{"compound": "cubic Al4Ag12Mg13Ge16", "space_group": "I-43m", "method": "PBEsol", "atomic volume [Å³/atom]": 20.5}
{"compound": "SrAg2Si2", "space_group": "I4/mmm", "method": "r2SCAN", "atomic volume [Å³/atom]": 20.2, "experiment": "volume 20.11 Å³/atom (diffraction)"}
{"compound": "trigonal NbAlHfN3", "space_group": "P3m1", "method": "PET-OMAD-S (machine-learned potential)", "atomic volume [Å³/atom]": 10.2}
{"compound": "monoclinic TiCaLiF6", "space_group": "Cc", "method": "r2SCAN+U", "atomic volume [Å³/atom]": 12.6}
{"compound": "ScNaS2", "space_group": "R-3m", "method": "LDA", "atomic volume [Å³/atom]": 19.0}
{"compound": "WC-type TaN", "system": "-2.4% biaxial strain in the (10-10) plane", "method": "LDA", "atomic volume [Å³/atom]": 10.1, "experiment": "unstrained TaN (P-6m2): volume 10.78 Å³/atom (diffraction)"}
{"compound": "hexagonal TiLa3As5", "space_group": "P63/mcm", "method": "r2SCAN", "atomic volume [Å³/atom]": 23.4}
{"compound": "trigonal MgGeZn4O6", "space_group": "P3", "method": "PBEsol", "atomic volume [Å³/atom]": 12.5}